Reported measurements

[measured] ErSi (Cmcm, by neutron diffraction, on a powder): direction of the moments = along the 4.2 Å axis
[measured] YCo5 (P6/mmm, by magnetisation measurements): direction of the moments = along c
[measured] Fe3Ge (Pm-3m, by magnetisation and Mössbauer spectroscopy): direction of the moments = along [100]
[measured] LiYbF4 (I41/a, at 0.05 K, by neutron diffraction, on a powder): direction of the moments = in the basal plane